Calculated properties

[hybrid DFT (HSE06)] β-TeO2 (Pbca) (remark: without LO-TO splitting): highest phonon wavenumber at q = 0 (without LO–TO splitting) = 785 cm⁻¹; vs measured: TeO2 (P41212): highest zone-centre phonon 786 cm⁻¹ (at 85 K, by Raman scattering, on a single crystal)
[r2SCAN+rVV10] orthorhombic BaH2S2 (Cmc2_1) (remark: without LO-TO splitting): highest phonon wavenumber at q = 0 (without LO–TO splitting) = 2645 cm⁻¹
[DFT-PBEsol] tetragonal GaAl3Sb4 (I-42m) (remark: without LO-TO splitting): highest phonon wavenumber at q = 0 (without LO–TO splitting) = 327 cm⁻¹
[DFT-PBEsol] antifluorite rubidium oxide (remark: without LO-TO splitting): highest phonon wavenumber at q = 0 (without LO–TO splitting) = 175 cm⁻¹